DFT results

Li₂PdS₂ in C2/m
functional: r2SCAN+rVV10
V/N: 16.8 Å3/atom

rhombohedral perovskite KO₃Nb
functional: PET-OMAD-S (machine-learned potential)
V/N: 12.9 Å3/atom
expt.: KO3Nb (P4mm): volume 12.98 Å³/atom (diffraction)

Ba₂AuN in P3̄m1
functional: r2SCAN+rVV10
V/N: 27.3 Å3/atom

Li7PbSi2 in R3m
functional: DFT (r2SCAN)
V/N: 17.4 Å3/atom

Li₂PbCl₄ in I4/mmm
functional: r2SCAN+rVV10
V/N: 23.5 Å3/atom

Na₂CaSe₂ in Pbcn
functional: r2SCAN+rVV10
V/N: 28.1 Å3/atom

Be₂BCN in P6₃/mmc
functional: hybrid DFT (HSE06)
V/N: 6.8 Å3/atom

nickel disilicide in Fm3̄m, P = 5 GPa
functional: DFT-PBE
V/N: 13.1 Å3/atom
expt.: NiSi2 (Fm-3m) at ambient pressure: volume 13.17 Å³/atom (diffraction)

ordered Zr₀.₇₅Ti₀.₂₅N in Pm3̄m
functional: DFT (r2SCAN)
V/N: 11.5 Å3/atom

copper cobalt tin selenide in I4̄2m
functional: r2SCAN+rVV10
V/N: 22.3 Å3/atom
expt.: volume 22.72 Å³/atom (diffraction)

MnFe₂GeO₆ in R3̄
functional: r2SCAN+U
V/N: 10.3 Å3/atom

In₆Sn in C2/m, -0.75% (001) biaxial strain
functional: DFT-PBEsol
V/N: 25.5 Å3/atom

YAlN₂ in P3m1
functional: DFT-PBE
V/N: 14.4 Å3/atom

BaUWO7 in Cmcm
functional: DFT (r2SCAN)
V/N: 14.2 Å3/atom

Cd3STe2 in I-4m2
functional: DFT-PBEsol
V/N: 30.8 Å3/atom

BaLaAl₄ in P6/mmm
functional: DFT (r2SCAN)
V/N: 28.7 Å3/atom

Ta₃Co₂B₃Te in C2/m
functional: r2SCAN+rVV10
V/N: 13.3 Å3/atom

V₂Pd in P4/nmm
functional: DFT-PBEsol
V/N: 13.5 Å3/atom

Ta₃WC₄ in R3̄m
functional: PET-MAD-S 1.6 (machine-learned potential)
V/N: 10.9 Å3/atom

hcp Cd in P63/mmc, at 3 GPa
functional: DFT (r2SCAN)
V/N: 20.9 Å3/atom
expt.: Cd (P63/mmc) at ambient pressure: volume 21.59 Å³/atom (diffraction)

Mn₂VO₄ in Imma
functional: DFT (r2SCAN)
V/N: 11.0 Å3/atom

La₂AlSi in Amm2
functional: DFT-PBEsol
V/N: 26.3 Å3/atom

rock-salt lead selenide
functional: WC
V/N: 28.9 Å3/atom
expt.: volume 28.67 Å³/atom (298 K, diffraction)

La-123 in Pmmm
functional: DFT (r2SCAN)
V/N: 13.8 Å3/atom

CoCuAl3 in P3m1, -2% biaxial strain in the (11-20) plane
functional: DFT-PBEsol
V/N: 13.4 Å3/atom

HfSnS4 in I-4
functional: DFT-PBEsol
remark: doubtful
V/N: 27.7 Å3/atom

PbBiVO5 in P-1
functional: DFT (r2SCAN)
V/N: 16.1 Å3/atom

MgAg₂In in Fm3̄m
functional: DFT-PBEsol
V/N: 18.3 Å3/atom

LaCuSn in P63/mmc
functional: DFT (r2SCAN)
V/N: 25.2 Å3/atom

Ti₂NbMoN₄ in Cmmm
functional: PET-MAD-S 1.6 (machine-learned potential)
V/N: 10.0 Å3/atom

ScFe₄Si₂ in Pnnm, treated as non-magnetic
functional: DFT (r2SCAN)
V/N: 12.2 Å3/atom

Bi₂CoMnO₆ in R3
functional: r2SCAN+U
V/N: 12.0 Å3/atom